crystal	symmetry	system	method	remark	result	experimental value
LaZrTe3	C2/m	-	r2SCAN+rVV10	-	band centre from the Fermi level (filled shells, Te 5s) -11.36 eV; electrons per atom (filled shells, Te 5p) 4.4; band centre from the Fermi level (filled shells, Te 5p) -2.99 eV	-
Pnma CoB(110) on I41/amd Mo2N(001)	-	-	r2SCAN+rVV10	-	work of separation 4.09 J/m²; shortest distance across 1.55 Å; contact potential 1.52 eV	-
W4Tc	R-3m, #166	(02-21)-oriented surface	DFT (r2SCAN)	-	surface energy 3.55 J/m2	-
Hf3Mo2Zn	Cmmm, #65	-	DFT (r2SCAN)	-	formation energy -0.10 eV/atom	-
PtV4S8	P63/mmc, #194	-	DFT (r2SCAN)	-	Neel temperature 122 K; mean field temperature 160 K; Curie Weiss temperature 40 K; magnon bandwidth 153 meV; fastest magnon speed 41 km/s	-
AlB2P2Sb	P3m1, #156	-	DFT (LDA)	-	calculated band gap 0.36 eV	-
FeCN2	R-3m, #166	-	DFT (r2SCAN)	doubtful: the run may have ended in a false, metastable or unconverged electronic or spin state	density of states within about 0.4 eV of the Fermi level 0.414 states/eV per atom; highest zone-centre vibration of the computed cell 2042 cm⁻¹	-
Sc2S3	Pnma	at 600 K	DFT (r2SCAN)	-	lattice thermal conductivity within one 100 nm grain (a) 1.6 W/(m K); lattice thermal conductivity within one 100 nm grain (b) 1.2 W/(m K); lattice thermal conductivity within one 100 nm grain (c) 1.2 W/(m K)	-
Cs2NaAcI6	Fm-3m, #225	-	r2SCAN+rVV10 shifted to the HSE06 gap	-	onset of direct absorption at 10 per μm 5.05 eV; direct absorption at 589 nm 0.00 per μm; efficiency of an ideal solar cell 0.5 μm thick by direct absorption 0.0 %	-
CoIr	Pmma, #51	-	DFT (r2SCAN)	-	mean Bader charge (Co) 0.44 e; mean Bader charge (Ir) -0.44 e	-
rhombohedral Sr3V2O8(01-12)/cubic MgS(100) interface	-	-	r2SCAN+rVV10	-	work of separation 0.84 J/m²; shortest distance across 2.06 Å; interface dipole -1.51 eV	-
SrBi2O4	C2/m, #12	on the lattice of CaBi2O4	DFT (PBEsol)	without LO-TO splitting	highest zone-center phonon 490 cm-1	-
Cs2La2OSe3	P3m1, #156	-	DFT (PBEsol)	-	volume 30.3 Å³/atom	-
Cd6SSeTe4	Cm, #8	neutral Cd vacancy defect (VCd) (site 2 of 6), 24-atom cell, from the pure elements	DFT (PBEsol)	-	formation energy 2.51 eV	-
Li6CuB4O10	P1, #1	-	DFT (r2SCAN)	-	bulk modulus 63 GPa	-
ZrTlAl2	P4/mmm, #123	-	vdW-DF2	doubtful	mean Fermi velocity 5.736 10⁵ m/s	-
Zr2AuAl3	R-3m, #166	-	DFT (r2SCAN)	-	calculated band gap 0.00 eV	-
Ta2AlC	R3m, #160	-	DFT (r2SCAN)	-	interband ε2 (0.5 eV) 17; interband ε2 (0.75 eV) 21; interband ε2 (1 eV) 19; interband ε2 (1.25 eV) 18; interband ε2 (1.5 eV) 17; interband ε2 (2 eV) 19	-
K3Cu2O5	Cmmm, #65	-	r2SCAN+U	-	largest atomic moment 0.92 μB; magnetisation 0.00 T; lead of parallel spins over the best other order -1 meV per magnetic atom	-
ZrAu2Al2	P4/nmm, #129	-	DFT (r2SCAN)	-	elastic constant (C11) 165 GPa; elastic constant (C12) 113 GPa; elastic constant (C13) 124 GPa; elastic constant (C33) 178 GPa; elastic constant (C44) 49.0 GPa; elastic constant (C66) 59.3 GPa	-
VMoGe4	C2/m, #12	-	DFT (PBEsol)	-	resistivity at 300 K 19.6 μΩ cm	-
Ga5N2As3	R3m, #160	-	DFT (PBEsol)	-	volume 17.9 Å³/atom	-
ordered Sn0.5Si0.5O2	Cmmm, #65	at 15 GPa	hybrid DFT (HSE06)	-	calculated smallest direct gap 4.945 eV	-
Y2Fe2Ga	Immm	-	SevenNet-0 (machine-learned potential)	doubtful: it relaxed to a cell whose proportions differ from the given one's by over 8%	lowest optical phonon at the zone centre (negative if imaginary) 112.8 cm⁻¹	-
Hg2Ir2O7	Fd-3m	(110) surface	r2SCAN+rVV10	-	surface energy 1.62 J/m2	-
B3 AlP	-	-	LAK	-	calculated band gap 2.40 eV	band gap 2.45 eV (300 K, indirect absorption edge)
Mg2HgZnS4	P3m1, #156	at 1 GPa	HISS	-	calculated band gap 2.65 eV	-
AgSb2TeS3	R-3m, #166	-	r2SCAN+rVV10	-	volume 25.7 Å³/atom	-
Ho2Fe17C3	R-3m	-	DFT (r2SCAN)	-	mean Bader charge (Ho) 1.69 e; mean Bader charge (Fe) 0.05 e; mean Bader charge (C) -1.43 e	-
Hf3FeZn2	Cmmm	-	DFT (r2SCAN)	-	sizes of spin moments (with spin-orbit coupling, Hf) 0.24 μB; sizes of spin moments (with spin-orbit coupling, Fe) 1.71 μB; net spin moment (with spin-orbit coupling) 0.25 μB per formula unit	-
NaZr2VF11	C2/m, #12	-	r2SCAN+U	-	volume 14.5 Å³/atom	-
Cs2KTl3Cl6	C2/m, #12	-	r2SCAN+rVV10 shifted to the HSE06 gap	-	refractive index at 589 nm (along c) 1.85; refractive index at 589 nm (along a) 1.88; refractive index at 589 nm (along b) 1.89	-